{"compound": "AgSrBrCl2", "space_group": "P2_1/m", "method": "r2SCAN+rVV10", "ΔE_hull [meV atom⁻¹]": 119, "cohesive energy per atom [eV/atom]": 3.66, "density ρ [g cm⁻³]": 3.91}
{"compound": "Pt2PdTi", "space_group": "P4/mmm", "method": "r2SCAN", "absorption cross section per unit volume of a small sphere in water from 400 to 700 nm [μm²/μm³]": 6.5, "absorption cross section per unit volume of a small sphere in water from 700 to 1350 nm [μm²/μm³]": 2.0}
{"compound": "K8Tl11", "space_group": "R-3c", "method": "r2SCAN", "average Bader charge of K [e]": 0.73, "average Bader charge of Tl [e]": -0.53}
{"compound": "neodymium cuprate", "space_group": "Cmce", "method": "r2SCAN+U", "mean atomic volume [Å³ per atom]": 13.1, "measured": "Nd2CuO4 (I4/mmm): volume 13.45 Å³/atom (20 K, diffraction)"}
{"compound": "Bi2YO4Br", "space_group": "P4/mmm", "method": "r2SCAN", "mean atomic volume [Å³ per atom]": 17.4, "measured": "volume 17.10 Å³/atom (diffraction)"}
{"compound": "CsCmO2", "space_group": "P6_3/mmc", "method": "r2SCAN", "maximum sphere-projected spin moment [μ_B]": 6.43, "energy by which the best altermagnetic configuration is favored over the best non-altermagnetic one [meV per magnetic atom]": -21}
{"compound": "MgBa2SbAs", "space_group": "Cmc2_1", "method": "r2SCAN+rVV10", "barium 5p occupation number per atom": 6.0, "mean energy of the filled barium 5p states measured from the valence band edge [eV]": -13.23, "antimony 5s occupation number per atom": 1.8, "mean energy of the filled antimony 5s states measured from the valence band edge [eV]": -8.13, "antimony 5p occupation number per atom": 4.9, "mean energy of the filled antimony 5p states measured from the valence band edge [eV]": -1.21}
{"compound": "CuRb2Cs3Sb2", "space_group": "R-3m", "method": "PBEsol", "C44 [GPa]": 4.43, "ν (Hill average)": 0.302, "longitudinal wave velocity of the polycrystalline aggregate [km s⁻¹]": 2.327, "polycrystalline transverse sound velocity [km s⁻¹]": 1.240, "Debye temperature derived from elastic moduli [K]": 120.2}
{"compound": "TaNb12Al3", "space_group": "Pmmm", "method": "r2SCAN", "incompressibility [GPa]": 170}
{"compound": "ZnGeSe2", "space_group": "R3m", "method": "r2SCAN+rVV10", "calculated VBM–CBM gap [eV]": 1.27}
{"compound": "half-Heusler NiYSb", "system": "(1 0 0) surface, no spin", "method": "r2SCAN", "E_surf [J/m^2]": 1.29}
{"compound": "La8Sb3Te4S", "space_group": "R-3m", "method": "r2SCAN+rVV10", "absorption cross section per unit volume of a small sphere in water from 400 to 700 nm [μm²/μm³]": 11, "absorption cross section per unit volume of a small sphere in water from 700 to 1350 nm [μm²/μm³]": 18}
{"compound": "Co5Mn7Po2", "space_group": "Amm2", "method": "r2SCAN", "magnetic polarization (J = μ_0M) from r2SCAN [T]": 0.00}
{"compound": "cesium lithium tungstate", "space_group": "I-4", "method": "G0W0+BSE", "ground-state direct-exciton binding energy [eV]": 3.301, "optical gap (lowest bright exciton) [eV]": 4.419, "refractive index at 589 nm including excitonic effects": 1.610}
{"compound": "LaCuZn3", "space_group": "P63/mmc", "method": "r2SCAN", "plasma frequency ω_p [eV]": 4.00, "Fermi-surface rms average of v_F [×10⁵ m/s]": 4.86, "figure of merit ρ_0λ [×10⁻¹⁶ Ω m²]": 15.9, "minimum plasma frequency [eV]": 3.66, "largest principal value of ω_p [eV]": 4.61, "resistivity–mean free path product along the best axis [×10⁻¹⁶ Ω m²]": 11.6}
{"compound": "TiBaTeO6", "space_group": "P312", "method": "r2SCAN", "magnitude of e²qQ/h at the Ti site [MHz]": 6.83, "highest Ti NQR frequency [MHz]": 1.46, "EFG tensor eigenvalue V_zz for Te [×10²¹ V/m²]": 0.005, "(V_xx − V_yy)/V_zz at the Te site": 0.00, "EFG tensor eigenvalue V_zz for O [×10²¹ V/m²]": 9.07, "(V_xx − V_yy)/V_zz at the O site": 0.13}
{"compound": "AgAlTe1.25S0.75", "space_group": "I-42d", "system": "random alloy", "method": "r2SCAN+rVV10", "mean atomic volume [Å³ per atom]": 26.4}
{"compound": "RhIr2O6", "space_group": "P321", "method": "r2SCAN", "bulk resistivity times mean free path along the axis where the product is largest [×10⁻¹⁶ Ω m²]": 53.4, "degree of transport spin polarisation [%]": 5}
{"compound": "CdAg2SiSeTe3", "space_group": "Cm", "method": "PET-OMat-S (machine-learned potential)", "minimum optical phonon frequency ω_min at the Γ point (imaginary modes negative) [cm⁻¹]": 29.29}
{"compound": "Ca3MnTa3N8", "space_group": "R-3m", "method": "r2SCAN", "DOS at the Fermi level [per eV per atom]": 0.17}
{"compound": "Cu3AlPt2TaTi", "space_group": "Pmm2", "system": "-3% biaxial strain in the (001) plane", "method": "EAM (force field)", "remark": "doubtful: it relaxed to a cell whose proportions differ from the given one's by over 8%", "strain energy per atom [meV atom⁻¹]": 12.58, "avg. in-plane stress (+ = tension) [GPa]": -5.123}
{"compound": "K3AuS2", "space_group": "R-3c", "method": "LDA", "remark": "doubtful", "hole effective mass (harmonic mean over directions) [m₀]": 4.187}
{"compound": "Ni4Nb4TaP4", "space_group": "I4/m", "method": "r2SCAN", "mean imaginary part of the interband dielectric function from 800 to 2500 nm": 42}
{"compound": "Au5Ag7", "space_group": "Pmm2", "method": "r2SCAN", "shortest Ag–Ag distance [Å]": 2.85, "closest Ag–Au contact distance [Å]": 2.88}